Simulation summary

CsTi<sub>2</sub>Po<sub>2</sub>O (P4/mmm), double counting: fixed, kelvin: 600; PBEsol+DMFT at 600 K with a fixed double counting; magnetic-ion PDOS normalized to the total DOS at the poorer DMFT gap edge (0 when the gap is absent or determined by a wide band) 0.0 %
antifluorite lithium sulfide; PET-OMAD-S (machine-learned potential); Tr(κ<sub>L</sub>)/3 at 300 K 11.71 W/m·K; isotropic average of the lattice thermal conductivity tensor at 300 K in the absence of isotopic disorder 12.16 W/m·K
LiSi<sub>2</sub>N<sub>3</sub> (Cmc2<sub>1</sub>); r2SCAN meta-GGA; maximum eigenvalue of the hole effective-mass tensor 5.40 m_0; vertical energy spacing from the valence band edge to the next band below 0.11 eV; minimum interband spacing to the next-higher band over near-edge electron states 0.09 eV; minimum VB1–VB2 splitting over states near the VBM 0.00 eV
lead gold chloride PbAu<sub>2</sub>Cl<sub>4</sub> (P-1); HSE06 hybrid DFT; calculated band-gap energy 2.69 eV
intermetallic Li<sub>3</sub>Ga<sub>2</sub> (R-3m); DFT (PBEsol); ρ<sub>0λ</sub> along c 17.99 10⁻¹⁶ Ω m²
rubidium gold telluride RbAuTe<sub>2</sub> (P4/mbm); PBEsol, with HSE06's band energies; relative contribution of acoustic phonons to the resistivity for conduction electrons, to the nearest 5 per cent 5 %; in-plane (basal) mobility of electrons in a uniaxial crystal 2 cm² V⁻¹ s⁻¹
BAs grown in a hydrogen ambient (10^−1 bar, 900 °C, anion share 0) with Be at a doping level of 10^18.5 cm⁻³ and given a post-growth anneal at 600 °C; VASP (PBEsol) (remark: an upper limit); compensating charge density (log10 of the value in cm⁻³) 12
chalcopyrite copper gallium sulfide; r2SCAN meta-GGA; formation energy -0.71 eV atom⁻¹
thallium(I) fluoride (R-3); r2SCAN+rVV10; formation energy -1.77 eV atom⁻¹; vs measured: TlF (Pbcm): formation enthalpy -324.7 kJ/mol, or -1.683 eV/atom (298 K)
Sr2CaF6 (Immm); r2SCAN meta-GGA (remark: without LO-TO splitting); highest phonon wavenumber at q = 0 (without LO–TO splitting) 352 1/cm
iron vanadium oxide Fe<sub>3</sub>VO<sub>6</sub> (R-3); r2SCAN+U; mass per unit volume 5.15 g/cm³; E<sub>hull</sub> (compound itself excluded from the hull) 0 meV atom⁻¹
intermetallic Zn<sub>7</sub>Al (Fm-3m); r2SCAN meta-GGA; formation energy 0.03 eV atom⁻¹
Rh3In3Ge4 (Im-3m); a learned potential, quasi-harmonic to first order, on a structure that the potential relaxed and DFT didn't; orientationally averaged coefficient of linear thermal expansion α at 300 K from a machine-learned interatomic potential 10.4 ×10⁻⁶ K⁻¹; average linear CTE (300–1000 K, MLIP) 10.8 ×10⁻⁶ K⁻¹; average Grüneisen parameter at 300 K from a machine-learning potential 1.70; (∂P/∂T)_V at 300 K from a machine-learned interatomic potential 3.77 MPa/K; axial thermal expansivity along a at T = 300 K using a machine-learned force field 10.4 ×10⁻⁶ K⁻¹; MLIP-predicted axial thermal expansion coefficient α<sub>b</sub> at 300 K 10.4 ×10⁻⁶ K⁻¹
Sr2ZnTeO6 (R-3m); r2SCAN meta-GGA; formation energy -2.17 eV atom⁻¹
zincblende gallium phosphide; DD-RSH-CAM with spin-orbit coupling; calculated DD-RSH-CAM direct–fundamental gap difference E<sub>g</sub>,dir − E<sub>g</sub> 0.58 eV
lanthanum indium sulfide LaInS<sub>2</sub> (R-3m); r2SCAN meta-GGA; electron effective mass m* 1.63 m_0
Zr<sub>3</sub>Nb<sub>2</sub>Si<sub>3</sub>C (P6<sub>3</sub>/mcm); r2SCAN meta-GGA; calculated band-gap energy 0.00 eV
c-boron nitride, -2% biaxial strain parallel to (111); DFT (PBEsol); electron effective mass m* 0.38 m_0
copper(I) chloride-IV; r2SCAN+rVV10; electric field gradient V<sub>zz</sub> at the Cu site 5.15 10²¹ V/m²; field-gradient asymmetry (V<sub>xx</sub> − V<sub>yy</sub>)/V<sub>zz</sub> at the Cu nucleus 0.00; ⁶³Cu NQR frequency 13.70 MHz; quadrupolar coupling constant C<sub>Q</sub> of copper-63 27.40 MHz
rock-salt NbC (Fm-3m); DFT (PBEsol); polycrystalline shear modulus in the Voigt-Reuss-Hill approximation 206.2 GPa; Hill-averaged Young's modulus 509.7 GPa; elastic constant C<sub>11</sub> 681.4 GPa; elastic constant C<sub>12</sub> 141.6 GPa; elastic constant C<sub>44</sub> 172.1 GPa; max. Γ phonon freq. (computed cell) 593.4 1/cm; vs measured: shear modulus 200 GPa (cubic, 293 K), Young's modulus 429 GPa (polycrystal, 300 K, nanoindentation), C11 620 GPa (rock salt, single crystal), C12 200 GPa (rock salt, single crystal), C44 150 GPa (rock salt, single crystal)
CaCAs<sub>2</sub> (R-3m); r2SCAN meta-GGA; electron effective mass m* 0.95 m_0
ordered ZnS<sub>0.5</sub>Te<sub>0.5</sub> (P3m1), +1% biaxial strain parallel to (0001); SCAN; average volume per atom 24.1 A^3/atom
Sr2HgMoO6 (C2/m); HSE06 hybrid DFT; calculated minimum direct band gap 2.94 eV
lithium metal (Fm-3m); DFT (PBEsol); electrical resistivity at 300 K 9.8 micro-ohm cm; vs measured: Li (bcc, Im-3m): resistivity 8.55 μΩ cm (273 K)
delta-tungsten carbide, +3% biaxial strain parallel to (0001); SevenNet-0 (machine-learned potential); elastic strain energy 32.72 meV atom⁻¹; average of the two in-plane principal stresses (tension taken as positive) 15.34 GPa
orthorhombic BeSiN2 (Pna21); HSE06 hybrid DFT; calculated minimum direct band gap 6.67 eV
hcp magnesium (P6<sub>3</sub>/mmc); DFT (PBEsol); a 3.189 angstrom; lattice parameter c 5.109 angstrom; mass per unit volume 1.794 g/cm³; average nearest-neighbor distance 3.149 angstrom; distance from magnesium to the closest atom in its first coordination shell 3.149 angstrom; distance from Mg to its farthest first-shell neighbor 3.189 angstrom; vs measured: a = 3.21, c = 5.21 Å (cph), density 1.74 g/cm³ (hex)
yttrium thorium selenide YThSe<sub>2</sub> (R-3m); r2SCAN meta-GGA; mass per unit volume 7.93 g/cm³; E<sub>hull</sub> (compound itself excluded from the hull) 10 meV atom⁻¹; cohesive energy per atom 5.64 eV atom⁻¹; total DOS at the Fermi energy 0.59 per eV per atom
tin germanide SnGe<sub>2</sub> (P3m1), Al substitutional on Ge (next to 4 Sn), 1/16 substitution; LDA+SOC; DOS within ~0.4 eV of E<sub>F</sub> 0.141 states/eV per atom
niobium carbide Nb<sub>4</sub>C<sub>3</sub> (Pm-3m); r2SCAN meta-GGA; mass per unit volume 7.69 g/cm³; E<sub>hull</sub> (compound itself excluded from the hull) 176 meV atom⁻¹; cohesive energy per atom 7.44 eV atom⁻¹; total DOS at the Fermi energy 0.60 per eV per atom
AgIBr (P-1); vdW-DF3-opt2; formation energy -0.17 eV atom⁻¹
CdThF6 (P21/m); r2SCAN meta-GGA; mass per unit volume 7.29 g/cm³; E<sub>hull</sub> (compound itself excluded from the hull) 3 meV atom⁻¹; cohesive energy per atom 5.24 eV atom⁻¹